Calculated properties

With PBEsol+DMFT, we obtain for Zr2NbC2N in #164 an electronic specific heat coefficient Cel/T of 3.210 mJ/(mol K²).
Calculations on V2Sn3Se10 in #164 (under 8 GPa pressure) with PBEsol+DMFT yield an electronic specific heat coefficient Cel/T of 61.86 mJ/(mol K²).
With PBEsol+DMFT, we obtain for Nb2Al in I4/mmm an electronic specific heat coefficient Cel/T of 9.807 mJ/(mol K²).
Calculations on MgWRh2 in #123 with PBEsol+DMFT yield an electronic specific heat coefficient Cel/T of 5.968 mJ/(mol K²).
With PBEsol+DMFT, we obtain for SrFeHgGa2 in #123 (remark: not the ground state) an electronic specific heat coefficient Cel/T of 9.545 mJ/(mol K²).
With PBEsol+DMFT, we obtain for CoIrPt4 in #12 an electronic specific heat coefficient Cel/T of 60.24 mJ/(mol K²).
Calculations on Hf2MoPd in #225 with PBEsol+DMFT yield an electronic specific heat coefficient Cel/T of 3.600 mJ/(mol K²).
With PBEsol+DMFT, we obtain for A15 triniobium aluminide (Nb3Al) an electronic specific heat coefficient Cel/T of 19.204 mJ/(mol K²). In the lab, it shows a Sommerfeld coefficient of 30.128 mJ/(mol K²) (annealed at 700 C).
Calculations on Ru3Al5 in #107 with PBEsol+DMFT yield an electronic specific heat coefficient Cel/T of 7.072 mJ/(mol K²).
With PBEsol+DMFT, we obtain for CoPdNi4 in #156 (uniaxial [11-20] strain of -1.2%) an electronic specific heat coefficient Cel/T of 113.76 mJ/(mol K²).
Calculations on Mo3MnInSnC2 in #156 (superlattice with 1/1 periodicity) with PBEsol+DMFT yield an electronic specific heat coefficient Cel/T of 22.288 mJ/(mol K²).
With PBEsol+DMFT, we obtain for 1T-VTe2 in P-3m1 (-4.5% biaxial strain in the (0001) plane) an electronic specific heat coefficient Cel/T of 16.548 mJ/(mol K²).
Calculations on SmRh3C in #221 with PBEsol+DMFT yield an electronic specific heat coefficient Cel/T of 1.545 mJ/(mol K²).
With PBEsol+DMFT, we obtain for the (101) surface of L10 NbIr (slab thickness = 4.6 Å) an electronic specific heat coefficient Cel/T of 4.794 mJ/(mol K²).
Calculations on the (100) surface of Ta3TiC4 in #139 (slab thickness = 4.4 Å) with PBEsol+DMFT yield an electronic specific heat coefficient Cel/T of 10.184 mJ/(mol K²).
Calculations on the (11-20) surface of Pt3Ni in R-3m (5.4 Å film) with PBEsol+DMFT yield an electronic specific heat coefficient Cel/T of 24.304 mJ/(mol K²).
With PBEsol+DMFT, we obtain for the (0001) surface of D019 TiCo3 in #194 (slab thickness = 8.2 Å) an electronic specific heat coefficient Cel/T of 32.096 mJ/(mol K²).
With PBEsol+DMFT, we obtain for nickel monogermanide (NiGe) in #198 an electronic specific heat coefficient Cel/T of 1.108 mJ/(mol K²).
Calculations on TaWV2S8 in #25 (biaxially strained by +0.8% in the (010) plane) with PBEsol+DMFT yield an electronic specific heat coefficient Cel/T of 31.39 mJ/(mol K²).
Calculations on Fe3N2 in #167 with PBEsol+DMFT yield an electronic specific heat coefficient Cel/T of 29.835 mJ/(mol K²).
Calculations on TiCo2Al2 in #139 (under 2 GPa pressure) with PBEsol+DMFT yield an electronic specific heat coefficient Cel/T of 33.340 mJ/(mol K²).
With PBEsol+DMFT, we obtain for Ba3SrNi2As2O12 in #115 an electronic specific heat coefficient Cel/T of 20.62 mJ/(mol K²).
With PBEsol+DMFT, we obtain for LuSc3Ni2Ga2 in #107 an electronic specific heat coefficient Cel/T of 12.160 mJ/(mol K²).
Calculations on RhNi4 in #139 with PBEsol+DMFT yield an electronic specific heat coefficient Cel/T of 59.05 mJ/(mol K²).
With PBEsol+DMFT, we obtain for KCo2P2 in I4/mmm an electronic specific heat coefficient Cel/T of 5.845 mJ/(mol K²).
Calculations on AlB2-type chromium diboride (CrB2) (biaxially strained by -1% in the (0001) plane) with PBEsol+DMFT yield an electronic specific heat coefficient Cel/T of 13.758 mJ/(mol K²). In the lab, CrB2 (P6/mmm) shows a Sommerfeld coefficient of 12.99 mJ/(mol K²) (at a low temperature, from the heat capacity, on a single crystal).
With PBEsol+DMFT, we obtain for CaNi2As2 in #129 (biaxially strained by -3% in the (001) plane) an electronic specific heat coefficient Cel/T of 8.515 mJ/(mol K²). As measured, CaNi2As2 (I4/mmm) has a Sommerfeld coefficient of 9.3 mJ/(mol K²) (from 2 to 10 K, from the heat capacity, on a single crystal).
With PBEsol+DMFT, we obtain for MgTi2O4 in #227 an electronic specific heat coefficient Cel/T of 20.237 mJ/(mol K²).
With PBEsol+DMFT, we obtain for RePdO4 in #14 an electronic specific heat coefficient Cel/T of 6.966 mJ/(mol K²).
Calculations on CuNi4Zn5 in #123 with PBEsol+DMFT yield an electronic specific heat coefficient Cel/T of 8.98 mJ/(mol K²).
Calculations on Zr2TiPt4Si4 in #71 (uniaxial [010] strain of +1.2%) with PBEsol+DMFT yield an electronic specific heat coefficient Cel/T of 6.61 mJ/(mol K²).
With PBEsol+DMFT, we obtain for the (010) surface of CoIn2 in #70 (slab thickness = 4.7 Å) an electronic specific heat coefficient Cel/T of 10.605 mJ/(mol K²).